Computed values

According to DFT (r2SCAN), Au1 Ba8 N8 O16 Ta7(010) (space group P4mm, tetragonal) has a surface energy of 1.0 J/m². At the MACE-MPA-0 (machine-learned potential) level, B2 Co3 La1 (space group P6/mmm, hexagonal) shows a volume of 11 Å³ per atom. At the GW (G₀W₀@HSE06) level, GaMoO4F (space group P4/nmm) (at 12 GPa) shows a computed smallest direct gap of 6.156 eV. At the r²SCAN+D3(BJ) level, B3 Ga1 N4 (space group Imm2, orthorhombic) (at p = 6 GPa) shows a computed band gap of 1.3 eV. According to DD-RSH-CAM with spin-orbit coupling, In2 S3 Se1 Tl2 (space group C2/c, monoclinic) has a computed band gap of 2.2 eV. When In2 S3 Se1 Tl2 (C2/c) is measured, the band gap is 2.18 eV (layered, TlInS2 structural analog, 300 K, optical transmission and reflection). At the r²SCAN+rVV10 level, Bi2 Rh1 (space group P1̄, triclinic) shows an interband ε2 (0.5 eV) of 46, an interband ε2 (0.75 eV) of 41, an interband ε2 (1 eV) of 36, an interband ε2 (1.25 eV) of 35, an interband ε2 (1.5 eV) of 29 and an interband ε2 (2 eV) of 21. According to r²SCAN+rVV10, B1 MgO(100) covered by hexagonal Re(101̄1) (remark: this method failed a lab check: work of separation) has a work of separation of 1.32 J/m². According to DFT (r2SCAN), Ac1 In1 Li1 Pt2 (space group I4̄m2, tetragonal) has a width of hyperbolic range of 0.00 eV and a mean interband ε2 from 800 to 2500 nm of 45. At the r²SCAN+U level, O4 Ti1 V2 (space group Fd3̄m, cubic) shows an elastic constant (C11) of 276 GPa, an elastic constant (C12) of 134 GPa and an elastic constant (C44) of 65.3 GPa. According to r²SCAN+U shifted to the HSE06 gap, Fr2RbFeF6 (space group Fm-3m) has a refractive index at long wavelengths of 1.55, an electronic permittivity of 2.39, a refractive index at 589 nm of 1.56, a Abbe number of 68, an onset of direct absorption at 1 per μm of 6.39 eV and a computed onset above band gap of 1.12 eV. According to DFT (r2SCAN), In1 O4 P1 (space group Cmmm, orthorhombic) (+3.6% [010]/[100] shear strain) has a computed band gap of 1.9 eV. Experimentally, unstrained In1 O4 P1 (Cmcm) has a band gap of 3.8 eV. According to r²SCAN with spin–orbit coupling, Mn2Ir6B (space group Fm-3m) has a magnetic anisotropy constant of -18.5 MJ/m³ and a magnetic anisotropy energy of -7.1 meV per magnetic atom. At the DFT (PBEsol) level, Bi1 O1 Se1 (space group I4/mmm, tetragonal) (at p = 6 GPa) shows a volume of 19 Å³ per atom. At the hybrid DFT (HSE06) level, Th2H2SeS2 (space group R-3m) shows a computed least direct gap of 3.57 eV, a computed band gap with spin-orbit coupling of 3.46 eV and a computed least direct gap with spin-orbit coupling of 3.55 eV. According to r²SCAN+U, CuMnVO4 (space group Cmcm) has an electron density of states mass of 10 m_e, an effective density of conduction states at 300 K of 8e+20 per cm³, a distance to the next conduction band of its spin of 0.00 eV, a hole mass of 2.3 m_e, a hole density of states mass of 4.1 m_e and an effective density of valence states at 300 K of 2.1e+20 per cm³. At the DFT (r2SCAN) level, BiRhSe (space group P213) shows a hole Frohlich coupling of 0.126, a hole polaron binding of 2.6 meV, a hole polaron mass of 0.33 m_e and a mean longitudinal polar phonon of 20 meV.